First-principles data

r²SCAN run on ScNbRu2 (Fm-3m) finished: stiffness coefficient c11 = 391 GPa, stiffness coefficient c12 = 117 GPa, stiffness coefficient c44 = 80.2 GPa
r²SCAN run on ordered Hf0.5Zr2.5C2 (C2/m) finished: stiffness coefficient c44 = 78.1 GPa, stiffness coefficient c55 = 93.9 GPa, stiffness coefficient c66 = 119 GPa, stiffness coefficient c15 = -3.5 GPa, stiffness coefficient c25 = 2.0 GPa, stiffness coefficient c35 = -10.7 GPa
r²SCAN run on K2Pd(CN)4 (P21/c) finished: stiffness coefficient c46 = -1.9 GPa
r²SCAN run on RhRuTe4 (P21/c) finished: stiffness coefficient c46 = -3.1 GPa
r²SCAN run on CaAu2Si2 (I4/mmm) finished: stiffness coefficient c11 = 170 GPa, stiffness coefficient c12 = 48.8 GPa, stiffness coefficient c13 = 82.0 GPa, stiffness coefficient c33 = 182 GPa, stiffness coefficient c44 = 47.3 GPa, stiffness coefficient c66 = 20.5 GPa
r²SCAN+rVV10 run on AuTlSb (Pna21) finished: stiffness coefficient c11 = 102 GPa, stiffness coefficient c12 = 40.0 GPa, stiffness coefficient c13 = 47.3 GPa, stiffness coefficient c22 = 92.3 GPa, stiffness coefficient c23 = 46.1 GPa, stiffness coefficient c33 = 97.5 GPa
r²SCAN+rVV10 run on MgMn3Se4 (Pmn21) finished: stiffness coefficient c11 = 73.4 GPa, stiffness coefficient c12 = 44.6 GPa, stiffness coefficient c13 = 42.3 GPa, stiffness coefficient c22 = 71.7 GPa, stiffness coefficient c23 = 41.6 GPa, stiffness coefficient c33 = 80.0 GPa
r²SCAN+U run on BaCoRhO6 (P1) finished: stiffness coefficient c44 = 35.9 GPa, stiffness coefficient c55 = 33.8 GPa, stiffness coefficient c66 = 50.5 GPa, stiffness coefficient c14 = -0.4 GPa, stiffness coefficient c15 = 17.6 GPa, stiffness coefficient c16 = 5.7 GPa
r²SCAN+U run on SrFeP2O7 (P21/c) finished: stiffness coefficient c46 = 8.2 GPa
r²SCAN+rVV10 run on SiSeS (C2/m) finished: stiffness coefficient c46 = 3.7 GPa
r²SCAN run on C54 TiGe2 finished: stiffness coefficient c44 = 66.5 GPa, stiffness coefficient c55 = 90.9 GPa, stiffness coefficient c66 = 90.7 GPa
r²SCAN run on SrSi(PO4)2 (C2/m) finished: stiffness coefficient c11 = 159 GPa, stiffness coefficient c12 = 84.7 GPa, stiffness coefficient c13 = 30.2 GPa, stiffness coefficient c22 = 331 GPa, stiffness coefficient c23 = 51.0 GPa, stiffness coefficient c33 = 146 GPa
r²SCAN run on Ni2Pt2Cu3 (C2/m) finished: stiffness coefficient c46 = 0.4 GPa
r²SCAN run on ZrIr4Zn2Ga (P4/mmm) finished: stiffness coefficient c11 = 363 GPa, stiffness coefficient c12 = 132 GPa, stiffness coefficient c13 = 195 GPa, stiffness coefficient c33 = 311 GPa, stiffness coefficient c44 = 116 GPa, stiffness coefficient c66 = 94.1 GPa
r²SCAN+U run on Ba3Fe(BO3)3 (R-3) finished: stiffness coefficient c11 = 140 GPa, stiffness coefficient c12 = 56.1 GPa, stiffness coefficient c13 = 64.5 GPa, stiffness coefficient c33 = 195 GPa, stiffness coefficient c44 = 47.3 GPa, stiffness coefficient c14 = 0.5 GPa
r²SCAN run on Sc4Mg3Bi (C2/m) finished: stiffness coefficient c44 = 29.7 GPa, stiffness coefficient c55 = 25.1 GPa, stiffness coefficient c66 = 48.6 GPa, stiffness coefficient c15 = -19.0 GPa, stiffness coefficient c25 = 9.2 GPa, stiffness coefficient c35 = 12.4 GPa
r²SCAN+rVV10 run on beta-ReCl4 (P2/c) finished: stiffness coefficient c46 = 1.1 GPa
r²SCAN run on LaIrPtAl5 (Imm2) finished: stiffness coefficient c11 = 185 GPa, stiffness coefficient c12 = 74.1 GPa, stiffness coefficient c13 = 47.8 GPa, stiffness coefficient c22 = 193 GPa, stiffness coefficient c23 = 79.7 GPa, stiffness coefficient c33 = 160 GPa
r²SCAN run on Ca2MgSi2O7 (P-421m) finished: stiffness coefficient c11 = 158 GPa, stiffness coefficient c12 = 89.2 GPa, stiffness coefficient c13 = 54.5 GPa, stiffness coefficient c33 = 164 GPa, stiffness coefficient c44 = 28.5 GPa, stiffness coefficient c66 = 63.5 GPa [expt.: C11 175 GPa (295 K, piezoelectric resonance), C13 66 GPa (295 K, piezoelectric resonance), C33 151 GPa (295 K, piezoelectric resonance), C44 30 GPa (295 K, piezoelectric resonance), C66 54 GPa (295 K, piezoelectric resonance)]
r²SCAN+rVV10 run on BaAg2SnTe3S (P1) finished: stiffness coefficient c44 = 15.0 GPa, stiffness coefficient c55 = 14.1 GPa, stiffness coefficient c66 = 13.3 GPa, stiffness coefficient c14 = 0.9 GPa, stiffness coefficient c15 = 0.1 GPa, stiffness coefficient c16 = -11.8 GPa
r²SCAN+rVV10 run on AuSn2SeS3 (R-3m) finished: stiffness coefficient c11 = 116 GPa, stiffness coefficient c12 = 60.2 GPa, stiffness coefficient c13 = 27.2 GPa, stiffness coefficient c33 = 43.0 GPa, stiffness coefficient c44 = 6.8 GPa, stiffness coefficient c14 = 0.4 GPa
r²SCAN run on Sr3Ag2 (R-3) finished: stiffness coefficient c15 = -0.3 GPa
r²SCAN run on LaIrF6 (P-31c) finished: stiffness coefficient c11 = 22.1 GPa, stiffness coefficient c12 = 11.7 GPa, stiffness coefficient c13 = 18.4 GPa, stiffness coefficient c33 = 47.7 GPa, stiffness coefficient c44 = 9.5 GPa, stiffness coefficient c15 = -6.5 GPa
r²SCAN run on Sr2MgPd3Al4 (P-4m2) finished: stiffness coefficient c11 = 79.9 GPa, stiffness coefficient c12 = 61.7 GPa, stiffness coefficient c13 = 69.1 GPa, stiffness coefficient c33 = 92.7 GPa, stiffness coefficient c44 = 32.6 GPa, stiffness coefficient c66 = 25.9 GPa